r²SCAN predicts that Sc2NiSi (P21/m) has a net moment of 0.00 μB/atom.
r²SCAN gives K4Cu3O6 (C2/m) a net moment of 0.08 μB/atom.
r²SCANh predicts that Ca4Al2Sb2Se3 (R-3m) has a net moment of 0.00 μB/atom.
PBEsol predicts that CeSeCl (P4/nmm) has a net moment of 0.32 μB/atom.
r²SCAN predicts that Ti6NbNi5 (Cmmm) has a net moment of 0.00 μB/atom.
r²SCAN+U predicts that Ca8Cr3RhV4O24 (P-1) (remark: the magnetic order is undecided) has a net moment of 0.07 μB/atom.
r²SCAN gives Sc3Zr4Al (Immm) a net moment of 0.00 μB/atom.
r²SCAN gives Gd5Tc2O12 (C2/m) a net moment of 0.00 μB/atom.
r²SCAN gives Ir2FeAl (P4/mmm) a net moment of 0.00 μB/atom.
optB88-vdW predicts that CuSnF6 (I4/m) has a net moment of 0.12 μB/atom.
r²SCAN predicts that YNi7O12 (Im-3) has a net moment of 0.35 μB/atom.
r²SCAN gives Rh2VGa (Pmmn) a net moment of 0.00 μB/atom.
rMS-RPBEl gives Fe3CoPtNi (P4mm) a net moment of 1.94 μB/atom.
r²SCAN predicts that MnCr2GeS6 (R3) (R3 ordering, 38% unlike pairs) has a net moment of 1.07 μB/atom.
r²SCAN gives LaY15Sc4 (P4/mmm) a net moment of 0.00 μB/atom.
r²SCAN+rVV10 gives Cr2VO8 (C2/m) (remark: the magnetic order is undecided) a net moment of 0.09 μB/atom.
Experiment gives MgFe2O4 (alloy, Fd-3m) a saturation moment per atom of 0.1668 μB (10 K, magnetometry to 90 kOe). PBEsol predicts that inverse spinel magnesium ferrite (Imma) has a net moment of 0.04 μB/atom.
r²SCAN+U predicts that FeTiMoO6 (P42nm) has a net moment of 0.00 μB/atom.
PBEsol+SOC gives Ag2CoAu9 (C2/m) a net moment of 0.15 μB/atom.
r²SCAN predicts that Ni3CuBe2Zn (I4mm) has a net moment of 0.00 μB/atom.
r²SCAN gives CaFeOTe (P21/m) ((001)-plane biaxial strain: +1%) a net moment of 0.00 μB/atom.
r²SCAN gives Mo6Fe3PtN2 (P21) a net moment of 0.65 μB/atom.
r²SCAN+rVV10 predicts that LiTlO2 (I41/amd) has a net moment of 0.00 μB/atom.
r²SCAN predicts that Sc3Ni2AuSnSb2 (P3m1) has a net moment of 0.00 μB/atom.